Calculated properties

Task: estimate the r2SCAN+rVV10 result for C8H9F8N4NiSb [P4/nmm].
Answer: Ni spin moment magnitude (with SOC) 1.66 μ_B

Q: What does DFT-r2SCAN give for Al5Ga4Zn2 [P-1]?
A: The ħω_p is 8.22 eV, the Fermi velocity vF (rms) is 11.4 ×10⁵ m/s, the ρ0 × λ is 8.91 ×10⁻¹⁶ Ω m², the lowest plasma frequency ωp is 7.59 eV, the highest plasma frequency ωp in any direction is 8.63 eV and the best-axis ρλ is 8.39 ×10⁻¹⁶ Ω m².

Q: What does DFT-r2SCAN give for GaCe3S6 [Cmc21]?
A: The theoretical minimum direct band gap is 0.72 eV.

Task: estimate the r2SCAN+U result for AmMnSbO6 [P-31c].
Answer: volume per atom 12.7 Å³ per atom

Q: What does DFT-HSE06 give for interstitial germanium (Ge_i) in Sr2Ge3O8 [C2/m]?
A: The (+1/0) thermodynamic transition level above the valence band edge is 3.54 eV, the (+1/0) thermodynamic transition level below the conduction band edge is 1.12 eV, the (0/−2) thermodynamic transition level above the valence band edge is 3.96 eV and the (0/−2) thermodynamic transition level below the conduction band edge is 0.71 eV.

Q: What does DFT-HSE06 give for interstitial manganese (Mn_i) in CrMnK3O8 [R3m] (remark: further charges may be stable)?
A: The (+2/+1) thermodynamic transition level above the valence band edge is 1.10 eV and the (+2/+1) thermodynamic transition level below the conduction band edge is 0.95 eV.

Q: What does PBEsol+D3(BJ) give for SrCaMgSe3 [C2/c]?
A: The formation enthalpy is -1.90 eV per atom.

Task: estimate the DFT-HSE06 result for a hydrogen interstitial defect (H_i) in GeSiS3 [P21/c].
Answer: (+1/−1) thermodynamic transition level above the valence band edge 1.47 eV and (+1/−1) thermodynamic transition level below the conduction band edge 1.42 eV

Task: estimate the DFT-r2SCAN result for Sn5Zn2La5 [C2/m].
Answer: dNN(Zn–Sn) 2.67 Å, closest Sn–Sn contact distance 3.09 Å, dNN(La–Sn) 3.28 Å and dNN(La–Zn) 3.29 Å

Q: What does r2SCAN+rVV10 give for C4H7CdN3O6S [P-1]?
A: The volume per atom is 10.3 Å³ per atom.
Measurements on C4H7CdN3O6S (P-1) find a volume of 10.89 Å³/atom (298 K, diffraction).

Q: What does r2SCAN+U give for FeBa3SbO7 [I4mm] (temp. 600 K)?
A: The ω at 50% κph accumulation (100 nm grains) is 71 cm-1 and the ω at 90% κph accumulation (100 nm grains) is 311 cm-1.

Q: What does r2SCAN+U give for Mo2La5O12 [P1]?
A: The electron band mass is 11.00 mₑ.

Task: estimate the r2SCAN+rVV10 result for PbAgNaBr4 [Imma].
Answer: electron band mass 0.51 mₑ

Task: estimate the DFT-HSE06 result for ZnCu2SiSSe3 [Cm].
Answer: theoretical band-gap energy 1.81 eV

Task: estimate the r2SCAN+rVV10 result for C6H4Au2Cl6N2S2 [C2/c].
Answer: VB1–VB2 splitting 0.00 eV

Q: What does DFT-HSE06 give for Hf6Al3CN2 [C2/m]?
A: The formation enthalpy is -0.98 eV per atom.

Task: estimate the DFT-HSE06 result for CdCN2 [R-3m] (+0.8% biaxial strain in the (11-20) plane).
Answer: theoretical band-gap energy 3.57 eV

Task: estimate the HLE17 result for 2H-ScCuO2 [P63/mmc] (+1.5% uniaxial strain along [0001], other dimensions held) (remark: doubtful).
Answer: hole effective mass (harmonic mean over directions) 6.931 mₑ

Task: estimate the r2SCAN+rVV10 result for ReN2H [P63mc].
Answer: ρ 10.13 g cm⁻³, energy above the convex hull of competing phases 6 meV/atom and cohesive energy 5.26 eV per atom

Q: What does r2SCAN+D3(BJ)-ATM give for Ga2MgSiP4 [I-42m]?
A: The formation enthalpy is -0.51 eV per atom.

Q: What does DFT (LDA) give for cubic rhenium trioxide [Pm-3m] (under an applied pressure of 3 GPa)?
A: The lowest Γ-point phonon frequency excluding acoustic modes (imaginary reported as negative) is 366.2 cm-1.

Q: What does HSE06 + spin-orbit coupling give for valence-band holes in Cd2HgTe3 [Cc]?
A: The S (300 K, doping 1e+18 cm⁻³) is 448 uV/K, the S (300 K, doping 1e+19 cm⁻³) is 255 uV/K, the S (300 K, doping 1e+20 cm⁻³) is 96 uV/K and the S (300 K, doping 1e+21 cm⁻³) is 29 uV/K.

Task: estimate the r2SCAN+rVV10 result for Tl2MgGeCl6 [R-3].
Answer: ⟨q_Bader⟩(Tl) 0.79 e, ⟨q_Bader⟩(Mg) 1.74 e, ⟨q_Bader⟩(Ge) 1.23 e and ⟨q_Bader⟩(Cl) -0.76 e

Task: estimate the DFT-r2SCAN result for Nb3TaHf [Cmcm].
Answer: (ρλ)_max (worst transport axis) 10.1 ×10⁻¹⁶ Ω m²